First-principles data

PdPtB in Pmn21
functional: r2SCAN
bulk modulus B: 209 GPa

U5Re3C8 in P4/mbm
functional: r2SCAN
ρ: 14.3 g/cm³

ZnSnGe2O6 in C2/c
functional: r2SCAN
electron effective mass in a direction tilted 3 degrees from the c axis: 0.54 m_0
electron effective mass along the b axis: 1.7 m_0
me* (3° from a*): 2.9 m_0

Pt5Al2Si in Pbam
functional: r2SCAN
L* value: 76
redness (a*): 0.00
CIELAB b*: 2
CIELAB chroma C*: 2

Si(001)/TiN(001) heterointerface with Al atoms occupying Si sites, 1.35×10¹⁴ per cm²
functional: HSE06
remark: an idealized interface; the same calculation in r2SCAN failed its lab check
segregation energy from bulk Si: -1.91 eV

Pm2YSi2 in P4/mbm
functional: r2SCAN
bulk modulus B: 75 GPa

monoclinic chromium trichloride
functional: optB86b-vdW
spin moment per Cr atom: 2.66 Bohr magnetons
experiment: CrCl3 (R-3): ordered moment = 2.86 μB (single crystal, for Cr, 5.5 K, single-crystal neutron diffraction)

VNi2Ru in I-4m2, Mössbauer signal from 99Ru nuclei
functional: r2SCAN
Ru Mössbauer shift δ (w.r.t. Ru metal): 0.07 mm/s
nuclear quadrupole coupling constant of ruthenium: 0.26 mm/s
principal component of the electric field gradient at the ruthenium site: 3.32 ×10²¹ V/m²
quadrupole asymmetry parameter for ruthenium: 0.00

Sc12HfIn3 in P4/mmm
functional: r2SCAN
principal component of the electric field gradient at the hafnium site: -4.03 ×10²¹ V/m²
quadrupole asymmetry parameter for hafnium: 0.00
size of the Hf NMR quadrupolar coupling CQ: 328 MHz
highest Hf NQR frequency: 70.3 MHz

Y4IrSe3 in Cmmm
functional: r2SCAN
enthalpy of formation: -1.76 eV per atom

ThRuIn in C2/m
functional: r2SCAN
bulk resistivity times mean free path along the axis where the product is largest: 35.2 ×10⁻¹⁶ Ω m²

Cd2Zn2TeSe3 in C2
functional: r2SCAN+rVV10
highest phonon frequency ω_max: 233 cm⁻¹
frequency of the uppermost LO branch as q → 0: 233 cm⁻¹
phonon band centre: 133 cm⁻¹
equivalent Debye temperature for the first phonon frequency moment: 254 K
largest phonon band gap: 0 cm⁻¹
zero-point energy: 24.6 meV/atom

WC-type HfS in P-6m2, (10-10) surface
functional: r2SCAN
surface energy per unit area: 1.75 J/m2

Zr6AsS2 in Pnnm
functional: r2SCAN
plasma frequency ωp: 2.04 eV
Fermi-surface rms average of vF: 2.19 ×10⁵ m/s
λ × ρ0: 28.3 ×10⁻¹⁶ Ω m²
ωp,min: 1.63 eV
ωp,max: 2.55 eV
product of resistivity and electron mean free path along the most favourable axis: 19.1 ×10⁻¹⁶ Ω m²

YSc2Zn in Immm
functional: r2SCAN
real part of the dielectric function at 633 nm: 0.48
Im(ε) at 633 nm: 15

Y6CN2S2 in C2/m
functional: r2SCAN
elastic stiffness constant C46: -1.3 GPa

Ti5MnIr6 in P2/m
functional: r2SCAN
elastic stiffness constant C44: 82.4 GPa
elastic stiffness constant C55: 99.0 GPa
elastic stiffness constant C66: 90.2 GPa
elastic stiffness constant C15: -11.9 GPa
elastic stiffness constant C25: 29.3 GPa
elastic stiffness constant C35: -7.5 GPa

delafossite AgInO2 in R-3m, Pt substituting for In, 1 in 7
functional: HSE06
calculated largest Eg near the Fermi energy: 1.413 eV
calculated energy gap between occupied and unoccupied states: 0.000 eV
experiment: undoped AgInO2 (α, delafossite, R-3m): band gap = 1.9 eV

YCuOTe in P4/nmm
functional: r2SCAN
⟨V_Bader⟩(Y): 13.9 Å³
⟨V_Bader⟩(Cu): 14.1 Å³
⟨V_Bader⟩(O): 13.3 Å³
⟨V_Bader⟩(Te): 33.1 Å³

Y3CuS in Pnma
functional: r2SCAN
N_4d(EF) of Y in states/(eV·Y atom): 0.62
N_3d(EF) of Cu in states/(eV·Cu atom): 0.060
N_3p(EF) of S in states/(eV·S atom): 0.042

NiPt6Zn5 in Immm
functional: r2SCAN
enthalpy of formation: -0.54 eV per atom

CuAu-ordered CuAlSe2 in P-4m2
functional: r2SCAN+rVV10
highest phonon frequency ω_max: 388 cm⁻¹
frequency of the uppermost LO branch as q → 0: 388 cm⁻¹
phonon band centre: 173 cm⁻¹
equivalent Debye temperature for the first phonon frequency moment: 331 K
largest phonon band gap: 74 cm⁻¹
zero-point energy: 32.1 meV/atom

spinel magnesium indium sulfide, sulfur interstitial
functional: r2SCAN with HSE06 band edges
remark: further charges may be stable
free-to-bound emission linewidth at 300 K (electron capture in charge state +1): 0.40 eV

a-HfO2 covered by Ru3Bi
functional: r2SCAN with HSE06 band edges
remark: a learned potential made the glass; doubtful
p-type barrier height: 3.577 eV